the iridium osmium telluride IrOs2Te6 (Pnma) (element: Te) was studied in r²SCAN, harmonic, where its upper-to-lower edge frequency ratio of the lowest phonon band gap (r2SCAN, 1 if no gap) equals 1, its zero-point energy (ZPE) calculated with r2SCAN equals 27.8 meV atom⁻¹, its phonon entropy at 298 K calculated with r2SCAN equals 315.9 J/(mol K), its average vibrational frequency of Te (r2SCAN) equals 153 cm^-1, its r²SCAN average force constant of tellurium equals 190 N/m and its single-axis r.m.s. atomic displacement √⟨u²⟩ of Te at T = 0 K (r2SCAN meta-GGA) equals 0.0313 angstrom. Within PBEsol+DMFT, a (0001) surface slab of chromium nitride Cr3N2 (about 7 Å thick, with C for the outermost N) is found to have an electronic specific-heat coefficient γ of 20.125 mJ/(mol K²). Within r2SCAN, HfCo3Al2 intermetallic (P-3m1) is found to have a distance to the convex hull of 40 meV atom⁻¹, a cohesive energy Ec of 5.13 eV per atom, a density of states at the Fermi energy of 0.26 per eV per atom, an unrenormalised electronic heat capacity coefficient of 3.72 mJ/(mol K²), a crystal density of 8.74 g/cm^3 and a formation energy with SOC of -0.512 eV per atom. Within r²SCAN+rVV10, the scandium bismuth selenide Sc3Bi2Se (C2/m) is found to have a distance to the convex hull of 41 meV atom⁻¹, a cohesive energy Ec of 4.56 eV per atom, a density of states at the Fermi energy of 0.43 per eV per atom, an unrenormalised electronic heat capacity coefficient of 6.06 mJ/(mol K²), a crystal density of 7.14 g/cm^3 and a formation energy with SOC of -1.140 eV per atom. The (100) surface of LaNi2SnP (P4/nmm) (4.3 Å film) was studied in PBEsol+DMFT, where its electronic specific-heat coefficient γ equals 7.385 mJ/(mol K²). the hafnium tin phosphide Hf2SnP (P63/mmc) was studied in r²SCAN, harmonic, at constant volume, where its harmonic heat capacity CV at 298 K (r2SCAN) equals 92.0 J/(mol K). Within r2SCAN, the magnesium platinum germanide Mg8Pt2Ge (C2/m) is found to have a distance to the convex hull of 53 meV atom⁻¹, a cohesive energy Ec of 3.12 eV per atom, a density of states at the Fermi energy of 0.30 per eV per atom, an unrenormalised electronic heat capacity coefficient of 7.8 mJ/(mol K²), a crystal density of 5.18 g/cm^3 and a formation energy with SOC of -0.481 eV per atom. the strontium nickel germanide SrNiGe (C2/m) was studied in r2SCAN, where its distance to the convex hull equals 5 meV atom⁻¹, its cohesive energy Ec equals 3.99 eV per atom, its density of states at the Fermi energy equals 0.54 per eV per atom, its unrenormalised electronic heat capacity coefficient equals 3.84 mJ/(mol K²) and its crystal density equals 5.36 g/cm^3. Within PBEsol+DMFT, ZnRh2Pt intermetallic (I4/mmm) is found to have an electronic specific-heat coefficient γ of 9.604 mJ/(mol K²). Within PBEsol+DMFT, Ti5Mo3 intermetallic (P4/mmm) (-0.75% uniaxial strain along [001]) is found to have an electronic specific-heat coefficient γ of 35.672 mJ/(mol K²). Within r2SCAN, BaLaPt2 intermetallic (P4/mmm) is found to have a distance to the convex hull of 49 meV atom⁻¹, a cohesive energy Ec of 5.37 eV per atom, a density of states at the Fermi energy of 0.51 per eV per atom, an unrenormalised electronic heat capacity coefficient of 4.80 mJ/(mol K²), a crystal density of 10.52 g/cm^3 and a formation energy with SOC of -0.975 eV per atom. Within r²SCAN, harmonic, at constant volume, HfTaC (Pnma) is found to have a harmonic heat capacity CV at 298 K (r2SCAN) of 60.6 J/(mol K). the cesium niobium vanadium sulfide Cs2NbVS4 (P-6m2) was studied in PBEsol+DMFT, where its electronic specific-heat coefficient γ equals 2.744 mJ/(mol K²). amorphous Zr39Te61 oxide was studied in r²SCAN+rVV10 (remark: a learned potential made the glass), where its vibrational entropy at 300 K equals 2.67 k_B per atom and its zero-point vibrational energy equals 64.4 meV atom⁻¹. Sc2Rh2GaAl3 intermetallic (Cm) was studied in r2SCAN, where its distance to the convex hull equals 74 meV atom⁻¹, its cohesive energy Ec equals 4.92 eV per atom, its density of states at the Fermi energy equals 0.58 per eV per atom, its unrenormalised electronic heat capacity coefficient equals 11.04 mJ/(mol K²) and its crystal density equals 5.49 g/cm^3. MgCuAgGa intermetallic (F-43m) was studied in r2SCAN, where its distance to the convex hull equals 89 meV atom⁻¹, its cohesive energy Ec equals 2.92 eV per atom, its density of states at the Fermi energy equals 0.20 per eV per atom, its unrenormalised electronic heat capacity coefficient equals 1.88 mJ/(mol K²) and its crystal density equals 7.15 g/cm^3. the sodium silver osmium chloride NaAg2OsCl8 (P2/m) was studied in r²SCAN+rVV10, where its distance to the convex hull equals 40 meV atom⁻¹, its cohesive energy Ec equals 3.11 eV per atom, its density of states at the Fermi energy equals 0.20 per eV per atom, its unrenormalised electronic heat capacity coefficient equals 5.6 mJ/(mol K²), its crystal density equals 4.18 g/cm^3 and its formation energy with SOC equals -0.902 eV per atom. ordered Hf0.5Zr0.5O2 (Cmmm) was studied in r2SCAN, where its phonon entropy at 50 K equals 3.6 J/(mol K), its phonon entropy at 100 K equals 14.4 J/(mol K), its phonon entropy at 200 K equals 38.1 J/(mol K), its phonon entropy at 298 K equals 59.1 J/(mol K), its phonon entropy at 600 K equals 104.1 J/(mol K) and its phonon entropy at 1000 K equals 140.7 J/(mol K). the copper chromium tantalum sulfide Cu2Cr3TaS8 (Pmma) was studied in r2SCAN, where its distance to the convex hull equals 14 meV atom⁻¹, its cohesive energy Ec equals 4.52 eV per atom, its density of states at the Fermi energy equals 0.23 per eV per atom, its unrenormalised electronic heat capacity coefficient equals 7.6 mJ/(mol K²), its crystal density equals 4.88 g/cm^3 and its formation energy with SOC equals -0.957 eV per atom. gadolinium sesquioxide (Gd2O3) (Ia-3) was studied in r2SCAN, where its constant-volume heat capacity at 50 K equals 19.5 J/(mol K), its constant-volume heat capacity at 100 K equals 48.0 J/(mol K), its constant-volume heat capacity at 200 K equals 87.0 J/(mol K), its constant-volume heat capacity at 298 K equals 104.0 J/(mol K), its constant-volume heat capacity at 600 K equals 119.0 J/(mol K) and its constant-volume heat capacity at 1000 K equals 122.5 J/(mol K). Experimentally, Gd2O3 (Ia-3) has a heat capacity of 106.7 J/(mol K) (298.15 K, evaluated compilation). the potassium cadmium bromide K4CdBr6 (R-3c) was studied in r²SCAN+rVV10, where its constant-volume heat capacity at 50 K equals 156 J/(mol K), its constant-volume heat capacity at 100 K equals 233 J/(mol K), its constant-volume heat capacity at 200 K equals 263 J/(mol K), its constant-volume heat capacity at 298 K equals 270 J/(mol K), its constant-volume heat capacity at 600 K equals 273 J/(mol K) and its constant-volume heat capacity at 1000 K equals 274 J/(mol K). Within r2SCAN, In2Ga2Sn intermetallic (P4/mbm) is found to have a distance to the convex hull of 109 meV atom⁻¹, a cohesive energy Ec of 2.64 eV per atom, a density of states at the Fermi energy of 0.40 per eV per atom, an unrenormalised electronic heat capacity coefficient of 4.75 mJ/(mol K²), a crystal density of 6.84 g/cm^3 and a formation energy with SOC of 0.111 eV per atom. W2O8P (P212121) was studied in r²SCAN+U, where its distance to the convex hull equals 0.0 meV atom⁻¹, its density of states at the Fermi energy equals 0.07 per eV per atom, its unrenormalised electronic heat capacity coefficient equals 1.6 mJ/(mol K²), its crystal density equals 5.73 g/cm^3 and its Fermi-level density of states g(EF) in the presence of SOC equals 0.07 per eV per atom. Within r²SCAN, quasi-harmonic to first order, at constant pressure, with the electrons' part, if any, spinel magnesium chromite (MgCr2O4) is found to have a r2SCAN isobaric heat capacity at 300 K of 125.3 J/(mol K). In experiments on MgCr2O4 (Fd-3m), the heat capacity is 126.8 J/(mol K) (298 K).